{"compound": "TaWSeS₃", "space_group": "Pm", "method": "r2SCAN+rVV10", "energy above hull [meV/atom]": 13, "cohesive energy [eV/atom]": 5.76, "states at Fermi level [per eV per atom]": 0.34, "unenhanced Sommerfeld coefficient [mJ/(mol K²)]": 4.86, "density [g/cm³]": 7.70, "formation energy with spin-orbit coupling [eV/atom]": -0.974}
{"compound": "MnCu₃Zn₆", "space_group": "P2₁/m", "method": "r²SCAN", "energy above hull [meV/atom]": 37, "cohesive energy [eV/atom]": 2.46, "states at Fermi level [per eV per atom]": 0.27, "unenhanced Sommerfeld coefficient [mJ/(mol K²)]": 6.4, "density [g/cm³]": 8.10}
{"compound": "SrAg₅Se₄", "space_group": "Immm", "method": "r²SCAN", "energy above hull [meV/atom]": 68, "cohesive energy [eV/atom]": 3.13, "states at Fermi level [per eV per atom]": 0.49, "unenhanced Sommerfeld coefficient [mJ/(mol K²)]": 11.6, "density [g/cm³]": 6.48}
{"compound": "In₂IrO₅", "space_group": "C2/m", "method": "PET-MAD, harmonic, on a structure that the potential relaxed and DFT didn't", "ratio of the lowest phonon gap's upper edge to its lower (1 if there is no gap) by a learned potential": 1, "zero-point energy by a learned potential [meV per atom]": 64.9, "vibrational entropy at 298 K by a learned potential [J/(mol K)]": 159.2}
{"compound": "SrHI", "space_group": "P4/nmm", "method": "r2SCAN+rVV10", "isochoric heat capacity (50 K) [J/(mol K)]": 29.4, "isochoric heat capacity (100 K) [J/(mol K)]": 42.6, "isochoric heat capacity (200 K) [J/(mol K)]": 50.1, "isochoric heat capacity (298 K) [J/(mol K)]": 56.4, "isochoric heat capacity (600 K) [J/(mol K)]": 67.5, "isochoric heat capacity (1000 K) [J/(mol K)]": 72.0}
{"compound": "W₂HfVS₈", "space_group": "Pmm2", "system": "1/1 superlattice", "method": "PBEsol+DMFT", "electronic heat capacity coefficient γ [mJ/(mol K²)]": 14.50}
{"compound": "Cs2IrTe3O12", "space_group": "C2/m", "method": "r²SCAN", "isochoric heat capacity (50 K) [J/(mol K)]": 76, "isochoric heat capacity (100 K) [J/(mol K)]": 158, "isochoric heat capacity (200 K) [J/(mol K)]": 275, "isochoric heat capacity (298 K) [J/(mol K)]": 344, "isochoric heat capacity (600 K) [J/(mol K)]": 416, "isochoric heat capacity (1000 K) [J/(mol K)]": 436}
{"compound": "alpha-Ga2O3", "space_group": "R-3c", "method": "PBEsol", "mean linear thermal expansion coefficient at 300 K [10⁻⁶/K]": 6.997, "mean Grüneisen parameter at 300 K": 1.425, "heat capacity at constant pressure at 300 K [J/(mol K)]": 94.90, "entropy at 298.15 K [J/(mol K)]": 84.20, "observed": "linear thermal expansion coefficient = 11 10⁻⁶/K (α (corundum), powder, along c); Ga2O3 (C2/m): standard entropy = 85 J/(mol K) (298.15 K, evaluated compilation); Ga2O3 (rhombic): heat capacity = 92.1 J/(mol K) (298 K)"}
{"compound": "Hf₆IrIn₂", "space_group": "P6̄2m", "method": "r²SCAN", "energy above hull [meV/atom]": 7, "cohesive energy [eV/atom]": 5.98, "states at Fermi level [per eV per atom]": 0.87, "unenhanced Sommerfeld coefficient [mJ/(mol K²)]": 18.45, "density [g/cm³]": 12.9, "formation energy with spin-orbit coupling [eV/atom]": -0.417}
{"compound": "VCo₆Ge", "space_group": "P4/mmm", "system": "-1.5% (001) biaxial strain", "method": "PBEsol+DMFT", "electronic heat capacity coefficient γ [mJ/(mol K²)]": 56.240}
{"compound": "Ti6Sn2N", "space_group": "Fm-3m", "method": "r²SCAN", "energy above hull [meV/atom]": 55, "cohesive energy [eV/atom]": 5.09, "states at Fermi level [per eV per atom]": 0.47, "unenhanced Sommerfeld coefficient [mJ/(mol K²)]": 9.99, "density [g/cm³]": 6.18, "formation energy with spin-orbit coupling [eV/atom]": -0.711}
{"compound": "ErPtGe", "space_group": "Pnma", "method": "r²SCAN", "remark": "4f levels left out", "energy above hull [meV/atom]": 0.0, "states at Fermi level [per eV per atom]": 0.37, "unenhanced Sommerfeld coefficient [mJ/(mol K²)]": 2.64, "density [g/cm³]": 12.76, "formation energy with spin-orbit coupling [eV/atom]": -1.225}
{"compound": "Ag2CdVTe4", "space_group": "I-42m", "system": "-1% uniaxial strain along [001]", "method": "PBEsol+DMFT", "electronic heat capacity coefficient γ [mJ/(mol K²)]": 31.624}
{"compound": "Li₂AgGa₂", "space_group": "R3̄m", "method": "r2SCAN, harmonic, at constant volume", "harmonic heat capacity at 298 K by r2SCAN [J/(mol K)]": 113.5}
{"compound": "CaRhSn", "space_group": "P4/nmm", "method": "r2SCAN+rVV10", "energy above hull [meV/atom]": 21, "cohesive energy [eV/atom]": 4.57, "states at Fermi level [per eV per atom]": 0.55, "unenhanced Sommerfeld coefficient [mJ/(mol K²)]": 3.90, "density [g/cm³]": 6.33, "formation energy with spin-orbit coupling [eV/atom]": -0.732}
{"compound": "Cu₆BiSbSe₈", "space_group": "Amm2", "system": "+2.4% (001) biaxial strain", "method": "PBEsol+DMFT", "remark": "doubtful: differences from other cells or methods may come from unequal k-meshes, smearings or other settings", "electronic heat capacity coefficient γ [mJ/(mol K²)]": 23.78}